Calculated properties

At the PBEsol level, hexagonal Zr3MoN4 (P-6m2, no. 187) shows an elastic stiffness constant C33 of 498.0 GPa, an elastic stiffness constant C44 of 96.80 GPa, a Poisson's ratio (Voigt–Reuss–Hill average) of 0.317, a polycrystalline longitudinal sound velocity of 7.462 km/s, an isotropic aggregate V_S of 3.861 km/s and a Debye temperature Θ_D from the average sound velocity of 574.7 K.
At the r²SCAN level, O3-potassium chromium disulfide shows a calculated density of 3.16 g/cc, an energy above the convex hull of competing phases of -59 meV/atom and an atomisation energy per atom of 3.82 eV/atom.
At the HSE06 level, rhombohedral RbSbS2 (R-3m, no. 166) shows a calculated direct gap E_g^dir of 1.98 eV.
At the GW (G0W0@PBE) level, cubic indium phosphide (F-43m, no. 216) (-0.75% biaxial strain in the (111) plane) shows a calculated direct band gap of 1.206 eV. In experiments on unstrained InP (F-43m), the band gap is 1.34 eV (298 K).
At the PBE level, rock-salt RbBr (Fm-3m) (at 1.5 GPa) shows a volume of 39.1 Å^3/atom. Experiment gives RbBr (Fm-3m) at ambient pressure a volume of 40.65 Å³/atom (diffraction).
At the PBE level, AuCu3-type PuPt3 shows a max. atomic moment of 4.42 μ_B, a saturation magnetic polarisation J_s of 0.71 T, an abs(P(E_F)) of 92 % and an energy by which FM order is favored over the best competing order of 5 meV per magnetic atom.
At the the RPA on formation and cohesion (on PBEsol's orbitals) level, orthorhombic Ba2AsF (Pmmn, no. 59) (remark: from grey As) shows a compound formation energy from RPA total energies of -2.28 eV/atom.
At the an optimally tuned hybrid with spin-orbit coupling level, trigonal cadmium bromide (CdBr2) (P-3m1, no. 164) shows a calculated bandgap energy of 5.43 eV. In experiments on CdBr2 (R-3m), the band gap is 4.5 eV.
At the r2SCAN+D4 level, orthorhombic chlorotrifluorosilane (SiClF3) (Cmc2_1, no. 36) shows a calculated density of 2.00 g/cc and an energy above the convex hull of competing phases of 23 meV/atom.
According to r²SCAN, rhombohedral Y2Th2SbAs3 (R-3m, no. 166) has an E_f of -1.59 eV/atom.
According to r²SCAN, CsMo3O8 (P-3m1) has a volume of 19.6 Å^3/atom.
At the r²SCAN level, hexagonal MnNiGe (P-62m, no. 189) (remark: the magnetic order is undecided) shows a max. atomic moment of 3.64 μ_B, a saturation magnetic polarisation J_s of 1.04 T, an abs(P(E_F)) of 13 % and an energy by which FM order is favored over the best competing order of 2 meV per magnetic atom.
At the r2SCAN+rVV10 level, tetragonal lead bismuth oxybromide (PbBiO2Br) (P4/mmm, no. 123) shows a volume of 20.2 Å^3/atom.
At the r2SCAN+rVV10 level, Cs2TeO4 (Pnma) shows a ν of the strongest IR band within 770–1250 cm⁻¹ of 793 cm⁻¹, an IR intensity ratio I_max(770–1250 cm⁻¹)/I_total(full spectrum) of 20 %, a band strength A of the most intense infrared absorption within 770–1250 cm⁻¹ of 396 km/mol per formula unit and an integrated infrared intensity per unit volume over the 770–1250 cm⁻¹ region of 7.24 km/mol per Å³.
According to r²SCAN, monoclinic MnV2O7 (C2, no. 5) has a max. atomic moment of 2.40 μ_B, a saturation magnetic polarisation J_s of 0.00 T and an energy by which FM order is favored over the best competing order of -7 meV per magnetic atom.
According to r²SCAN, Sc2W3O12 (R32) has a calculated density of 4.35 g/cc, an energy above the convex hull of competing phases of 25 meV/atom and an atomisation energy per atom of 6.66 eV/atom. Experimentally, Sc2W3O12 (Pbcn) has a density of 4.49 g/cm³.
At the PBE level, tetragonal copper(II) sulfide (CuS) (P4/nmm, no. 129) shows a net magnetization of 0.00 μ_B/atom.
At the r2SCAN+rVV10 level, tetragonal BaCu6P2 (P4/mmm, no. 123) shows a current spin polarisation (positive for majority spin) of 0.0 %, a Fermi velocity (RMS average) of 6.27 10⁵ m/s, a lowest plasma frequency ω_p along any direction of 3.70 eV, a ρ_0λ of 17.1 10⁻¹⁶ Ω m², a ρ_0λ along the optimal transport axis of 15.0 10⁻¹⁶ Ω m² and a ρλ along the worst axis of 23.5 10⁻¹⁶ Ω m².
According to r²SCAN, orthorhombic MgPdSn (Pnma, no. 62) has a hyperbolic bandwidth of 0.00 eV, a CIE 1976 a,b chroma of 0.00, a lightness in CIE L*a*b* colour space of 80, a color coordinate a* of 0.00, a b* of 0.00 and a lowest of the three principal plasma energies of 2.90 eV.
According to r²SCAN, monoclinic Ta2Ni3Ir2Pt (Pm, no. 6) has a net magnetization of 0.00 μ_B/atom.
According to r²SCAN, cubic zirconium nitride (ZrN) (Fm-3m, no. 225) (on the lattice of TiN) has a near-Fermi-level density of states (DOS, window half-width ≈ 0.2 eV) of 0.251 states/eV per atom, an average v_F of 12.58 10⁵ m/s, a Drude plasma energy ħω_p averaged over directions of 10.57 eV and a product of resistivity and electron mean free path, averaged over directions of 5.726 10⁻¹⁶ Ω m².
According to r2SCAN+rVV10, RhTeCl (P-3m1) has a net magnetization of 0.00 μ_B/atom.
According to GW (G0W0@PBE), rhombohedral magnesium cyanamide (MgCN2) (R-3m, no. 166) has a calculated direct band gap of 6.620 eV.
At the r2SCAN+D4 level, orthorhombic aluminum oxychloride (AlOCl) (Pmmn, no. 59) shows a calculated isolated monolayer bandgap of 6.89 eV.
At the r²SCAN level, BaCaZr2O6 (Pmc21) shows a volume of 14.0 Å^3/atom.
At the r²SCAN level, zinc-blende gallium phosphide (-2.25% biaxial strain in the (001) plane) shows a volume of 20.0 Å^3/atom. Measurements on unstrained GaP (F-43m) find a volume of 20.24 Å³/atom (diffraction).
At the r2SCAN+U level, monoclinic CoCrVO5 (C2/c, no. 15) shows an energy by which FM order is favored over the best competing order of -19 meV per magnetic atom.
At the r²SCAN level, hexagonal YMgZn (P-62m, no. 189) shows a net magnetization of 0.00 μ_B/atom.
At the r²SCAN level, TiTaNb2 (P4mm) (on the lattice of TiTaW2) (remark: doubtful) shows a basal-plane ρ_e-ph at room temperature of 36.34 uOhm cm, a c-axis resistivity due to electron-phonon scattering at room temperature of 54.78 uOhm cm, an electron-phonon coupling strength λ of 1.844 and an electronic MFP λ_e (T = 300 K) of 1.393 nm.
According to r²SCAN, monoclinic Mg5Tl (Cm, no. 8) has a calculated density of 3.86 g/cc, an energy above the convex hull of competing phases of 43 meV/atom, an atomisation energy per atom of 1.76 eV/atom and a Fermi-level density of states of 0.38 per eV per atom.
According to LDA, L12 Ni3Ge (on the lattice of Ni3Si) has a net magnetization of 0.00 μ_B/atom.
According to PBEsol, hexagonal WMoN2 (P-6m2, no. 187) has an E_f of -0.41 eV/atom.